{"formula": "Ba2MnTeO6 (Fm-3m, 40 atoms per cell, 2 K, diffraction)", "source": "measured", "conventional cell volume [Å³]": 552.7}
{"formula": "Al (Fm-3m, 4 atoms per cell, 298 K, diffraction)", "source": "measured", "conventional cell volume [Å³]": 66.41}
{"formula": "AgCrO2 (delafossite type, R-3m, hexagonal axes, Z = 3, X-ray diffraction)", "source": "measured", "conventional cell volume [Å³]": 142.8}
{"formula": "PdF3 (PdF3 type, R-3c, hexagonal axes, Z = 6)", "source": "measured", "conventional cell volume [Å³]": 306.8}
{"formula": "Ti3CoS6 (P-31c, 20 atoms per cell, neutron powder diffraction)", "source": "measured", "conventional cell volume [Å³]": 337.2}
{"formula": "NbH2 (fcc, Fm-3m, Z = 4)", "source": "measured", "conventional cell volume [Å³]": 95.19}
{"formula": "SrCdB2O5 (Pbca, 72 atoms per cell, 296 K, diffraction)", "source": "measured", "conventional cell volume [Å³]": 882.3}
{"formula": "NbCl5 (C2/m, Z = 12, diffraction)", "source": "measured", "conventional cell volume [Å³]": 1935}
{"formula": "K3B12H12I (R-3m, hexagonal axes, Z = 3, diffraction)", "source": "measured", "conventional cell volume [Å³]": 1024}
{"formula": "Li2CdGeS4 (Pmn21, Z = 2, 296 K, diffraction)", "source": "measured", "conventional cell volume [Å³]": 337.5}
{"formula": "MgCrO4 (Cmcm, 24 atoms per cell, diffraction)", "source": "measured", "conventional cell volume [Å³]": 282.8}
{"formula": "C (cubic (diamond), Fd-3m, 8 atoms per cell)", "source": "measured", "conventional cell volume [Å³]": 45.42}
{"formula": "SbSI (Pnma, 12 atoms per cell, diffraction)", "source": "measured", "conventional cell volume [Å³]": 356.7}
{"formula": "AgCu3V4O12 (Im-3, 40 atoms per cell, 300 K, powder diffraction)", "source": "measured", "conventional cell volume [Å³]": 385.7}
{"formula": "VPd2 (Immm, Z = 2, diffraction)", "source": "measured", "conventional cell volume [Å³]": 85.1}
{"formula": "Mn3IrSi (P213, Z = 4, 5 K, neutron powder diffraction)", "source": "measured", "conventional cell volume [Å³]": 273.5}
{"formula": "CuFe2S3 (orthorhombic cubanite, Pnma, 24 atoms per cell, single crystal, 300 K, Pcmn setting, single-crystal X-ray diffraction)", "source": "measured", "conventional cell volume [Å³]": 446.1}
{"formula": "CuC2O2N8H4 (P-1, Z = 2, 173 K, diffraction)", "source": "measured", "conventional cell volume [Å³]": 335.2}
{"formula": "NiSeO4 (Cmcm, 24 atoms per cell, powder, X-ray and neutron diffraction)", "source": "measured", "conventional cell volume [Å³]": 277.9}
{"formula": "Ga (Cmcm, 4 atoms per cell, 257 K, diffraction)", "source": "measured", "conventional cell volume [Å³]": 74.74}
{"formula": "CuInTe2 (I-42d, 16 atoms per cell)", "source": "measured", "conventional cell volume [Å³]": 478.2}
{"formula": "Er2Ru2O7 (pyrochlore, Fd-3m, Z = 8)", "source": "measured", "conventional cell volume [Å³]": 1036}
{"formula": "Ho (P63/mmc, 2 atoms per cell, 293 K)", "source": "measured", "conventional cell volume [Å³]": 62.38}
{"formula": "Ba2MgWO6 (Fm-3m, 40 atoms per cell, single crystal, 100 K, single-crystal X-ray diffraction)", "source": "measured", "conventional cell volume [Å³]": 531.6}